Calculated properties

With r2SCAN with the gap of HSE06, with independent particles, we obtain for Li$_2$Ba$_4$SrGa$_2$P$_4$H$_2$S$_2$ in Pm a film extinction coefficient at 248 nm of 1.57 and a real part of the film's complex refractive index at 248 nm of 2.55.

Calculations on electrons in CuGaTeSe in I212121 with r2SCAN+SOC (remark: The undoped crystal's own electrons and holes change the coefficient by 10 μV/K or more up to 10¹⁸ per cm³ at 900 K, and the second set's often at heavier doping and lower temperature too. Those values hang on the gap, and on giving electrons and holes the same relaxation time. r2SCAN usually makes a gap too narrow. HSE06 gives these bands a gap of 1.09 eV) yield a thermoelectric power at 600 K and a carrier density of 1e+18 cm⁻³ of -280 μV/K, a thermoelectric power at 600 K and a carrier density of 1e+19 cm⁻³ of -137 μV/K and a thermoelectric power at 600 K and a carrier density of 1e+20 cm⁻³ of -98 μV/K.

Calculations on Hf$_4$CrC$_2$N$_3$ in I4mm with r²SCAN (remark: not the ground state) yield a magnetization M of 0.27 Bohr magnetons per atom.

With r²SCAN, we obtain for Y$_5$SiSe$_4$ in I4/m a ρλ product along the least favorable axis of 19.5 ×10⁻¹⁶ Ω m².

Calculations on Pu(BF$_4$)$_3$ in P6$_3$/m with r²SCAN yield an enthalpy of formation of -3.34 eV atom⁻¹.

With r²SCAN, we obtain for the (10-12) surface of Zr10Ga3Bi3 in P-62m a work function of 3.91 eV.

Calculations on the (103) face of Tc$_4$GeSi in P4/mmm with PBEsol yield a surface formation energy of 2.21 J/m^2.

With r2SCAN+rVV10, we obtain for P-6m2 MoP(10-11) on P-1 Fe3Al2Si3(001) a minimum atom–atom distance between film and substrate of 2.12 angstrom and a dipole potential step across the interface of -0.28 eV.

Calculations on Y4Mg3Ru2 in P2/m with r²SCAN yield a C$_{44}$ of 35.3 GPa, a C$_{55}$ of 25.5 GPa, a C$_{66}$ of 31.7 GPa, a C$_{15}$ of 2.0 GPa, a C$_{25}$ of 3.3 GPa and a C$_{35}$ of 0.1 GPa.

Calculations on NbS$_2$F$_2$ in P-1 (at 300 K) with r2SCAN+rVV10 yield a percentage ratio of third-order to harmonic forces under classical thermal sampling of 15, a Γ$_{4ph}$ as a percentage of Γ$_{total}$ for heat-carrying phonons of 6 and a 100 × κ$_C$/(κ$_P$ + κ$_C$) of 1.

With r²SCAN, we obtain for double perovskite NaBa$_2$ReO$_6$ a V/N of 14.3 Å3/atom. As measured, NaBa2ReO6 (Fm-3m) has a volume of 14.18 Å³/atom (diffraction).

With r2SCAN+SOC, we obtain for MnNi7Bi2As2 in I4/mmm a spin-only magnetisation of 0.26 T.